Calculated properties

[r²SCAN] BaCaPd2O5 (P2_1, no. 4): calculated band gap = 0.74 eV
[HSE12s] YGaH6 (R-3m, no. 166), in the unit cell of YRhH6: calculated band gap = 0.00 eV
[r2SCAN0] Cs2CuNbSe4 (Fddd, no. 70): calculated band gap = 3.49 eV
[r²SCAN] CdSn4(PO4)6 (R-3, no. 148): calculated band gap = 3.94 eV
[HSE06] ZnAl2Te4 (zinc aluminum telluride) (P-42c, no. 112): calculated band gap = 2.31 eV
[HSE06] K3Sr2PuO6 (C2/m): calculated band gap = 3.16 eV
[GW (G0W0@r2SCAN)] chalcopyrite magnesium silicon diphosphide: calculated band gap = 2.31 eV [expt.: band gap = 2.34 eV (chalcopyrite, UV-vis-NIR transmittance)]
[r2SCAN+rVV10] Sn5S2Br6 (C2/m, no. 12): calculated band gap = 1.60 eV
[HSE06] Li6OF4 (Cmcm, no. 63): calculated band gap = 6.27 eV
[HSE06+D3] BiSCl (bismuth sulfide chloride) (P2_1/m, no. 11): calculated band gap = 2.29 eV [expt.: BiSCl (SbSI type, Pnma): band gap = 1.89 eV]
[HSE06] CuPtNi2Al2 (Amm2, no. 38), uniaxial [001] strain of +1.6%: calculated band gap = 0.00 eV
[r²SCAN] MgCu5Al2 (P4/mmm, no. 123): calculated band gap = 0.00 eV
[LDA] Hf2N2Se (Immm), on the lattice of Hf2N2S: calculated band gap = 1.71 eV
[r²SCAN] Ca3AlO (Pm-3m, no. 221), uniaxial [110] strain of -0.5%: calculated band gap = 0.00 eV
[HSE06] Ti3Ir2NiInAl2 (Amm2, no. 38), (0 1 0) face, film thickness 6.2 Å: calculated band gap = 0.00 eV
[HSE06] KCdAs (P4/nmm, no. 129), (1 0 0) face, film thickness 9.0 Å: calculated band gap = 0.83 eV
[HSE06] SbAlO3 (Pm-3m, no. 221): calculated band gap = 1.96 eV
[LDA] ordered Mg0.25Zn0.75Se0.75Te0.25 (P3m1, no. 156): calculated band gap = 0.35 eV
[GW (G0W0@r2SCAN)] ScZn3AlO6 (R3m, no. 160), pressurized to 3 GPa: calculated band gap = 4.22 eV
[HSE06] KNa2P3O9 (P-1, no. 2): calculated band gap = 7.16 eV
[HSE06] ZrBr2 (P63/mmc): calculated band gap = 1.08 eV
[HSE06] NaSr2LaS4 (P2/m, no. 10): calculated band gap = 2.64 eV
[HSE06] CuAlS2 (copper aluminum sulfide) (Pna2_1, no. 33): calculated band gap = 3.30 eV [expt.: CuAlS2 (I-42d): band gap = 3.45 eV]
[r²SCAN] SrMgIr2Ga2 (P-3m1): calculated band gap = 0.00 eV